Calculated properties

Q: What does PET-MAD give for aluminium orthophosphate (Cc, No. 9) (temperature: 1200)?
A: The mean linear thermal expansion from 300 K to 1200 K in dynamics under a universal potential is 3.5 10⁻⁶/K.

Task: estimate the r2SCAN result for TiNbMoRh (F-43m, No. 216).
Answer: volume 15.7 Å³/atom

Task: estimate the r2SCAN+rVV10 result for Nb<sub>3</sub>AsTe<sub>3</sub> (P6<sub>3</sub>/m, No. 176).
Answer: highest plasma frequency of any direction 2.22 eV and ratio of the highest to the lowest plasma frequency 1.69

Task: estimate the r2SCAN+U result for barium manganese trioxide (P4mm, No. 99).
Answer: volume 12.5 Å³/atom
Measurements on BaMnO3 (P63/mmc) find a volume of 13.03 Å³/atom (diffraction).

Q: What does PBE give for CoNiSi<sub>4</sub> (P4/mmm, No. 123)?
A: The volume is 13.0 Å³/atom.

Task: estimate the r2SCAN result for SrAl<sub>2</sub>ZrO<sub>6</sub> (R32, No. 155) (remark: doubtful).
Answer: hole mass (harmonic mean over directions) 1.931 m_e

Task: estimate the PBEsol result for ordered Ga<sub>0.5</sub>Al<sub>0.5</sub>Sb (P-4m2, No. 115) (+0.75% biaxial strain in the (001) plane).
Answer: lowest optical phonon at the zone centre (negative if imaginary) 57.59 cm⁻¹, mean lattice thermal conductivity at 300 K 33.27 W/(m K), lattice thermal conductivity across the c axis at 300 K 34.73 W/(m K), lattice thermal conductivity along the c axis at 300 K 30.37 W/(m K) and mean lattice thermal conductivity at 300 K with a single isotope of each element 33.99 W/(m K)

Task: estimate the PBEsol result for K<sub>2</sub>CdCl<sub>4</sub> (I4/mmm, No. 139).
Answer: lowest optical phonon at the zone centre (negative if imaginary) -28.60 cm⁻¹, mean electronic relative permittivity 2.825, long-wavelength refractive index (mean over directions) 1.681 and birefringence (extraordinary less ordinary index) -0.034